Calculated properties

* InGaN2 (space group Cm): PET-OMAD-S (machine-learned potential) mean linear expansion coefficient α at 300 K 3.792 ppm/K, Grüneisen coefficient at a temperature of 300 K 0.732, Cp at 300 K 75.84 J/(mol K), third-law entropy at 298.15 K 80.92 J/(mol K)
* Nb₆BiSb (space group Pm3̄, No. 200): DFT-PBEsol mean linear expansion coefficient α at 300 K 7.220 ppm/K, Grüneisen coefficient at a temperature of 300 K 1.809, Cp at 300 K 194.00 J/(mol K), third-law entropy at 298.15 K 262.56 J/(mol K)
* A15 Nb₃Ir: PET-OMAD-S (machine-learned potential) mean linear expansion coefficient α at 300 K 6.408 ppm/K, Grüneisen coefficient at a temperature of 300 K 1.666, Cp at 300 K 96.56 J/(mol K), third-law entropy at 298.15 K 143.04 J/(mol K)
* RuPt₃ (space group Pm3̄m, No. 221): PET-OMAD-S (machine-learned potential) mean linear expansion coefficient α at 300 K 8.243 ppm/K, Grüneisen coefficient at a temperature of 300 K 2.525, Cp at 300 K 97.72 J/(mol K), third-law entropy at 298.15 K 146.20 J/(mol K)
* CaPtO₃ (space group Cmcm, No. 63): PET-OMAD-S (machine-learned potential) mean linear expansion coefficient α at 300 K 7.956 ppm/K, Grüneisen coefficient at a temperature of 300 K 1.332, Cp at 300 K 96.40 J/(mol K), third-law entropy at 298.15 K 92.35 J/(mol K); vs measured: Grüneisen parameter = 1.16 (291 K, expansion and compression by neutron powder diffraction)
* magnesium telluride (MgTe) (space group R3m, No. 160): DFT (r2SCAN) mean linear expansion coefficient α at 300 K 5.920 ppm/K, Grüneisen coefficient at a temperature of 300 K 0.582, Cp at 300 K 47.06 J/(mol K), third-law entropy at 298.15 K 74.86 J/(mol K); vs measured: MgTe (phase not stated): standard entropy = 74.48 J/(mol K) (298.15 K)
* scheelite calcium tungsten oxide (CaWO4): PET-OMAD-S (machine-learned potential) mean linear expansion coefficient α at 300 K 10.65 ppm/K, Grüneisen coefficient at a temperature of 300 K 1.053, Cp at 300 K 115.14 J/(mol K), third-law entropy at 298.15 K 131.40 J/(mol K); vs measured: linear thermal expansion coefficient = 14.1 10⁻⁶/K (scheelite, polycrystal, 298 to 1123 K, dilatometry), Grüneisen parameter = 1.13 (tetragonal, 295 K, Hill average of measured adiabatic single-crystal elastic constants), heat capacity = 114.1 J/(mol K) (single crystal, 298.15 K, adiabatic calorimetry), standard entropy = 126.4 J/(mol K) (scheelite, 298.15 K)
* alpha-cristobalite-like CO2 (space group P41212): PET-OMAD-S (machine-learned potential) mean linear expansion coefficient α at 300 K 7.007 ppm/K, Grüneisen coefficient at a temperature of 300 K 1.078, Cp at 300 K 35.25 J/(mol K), third-law entropy at 298.15 K 23.400 J/(mol K)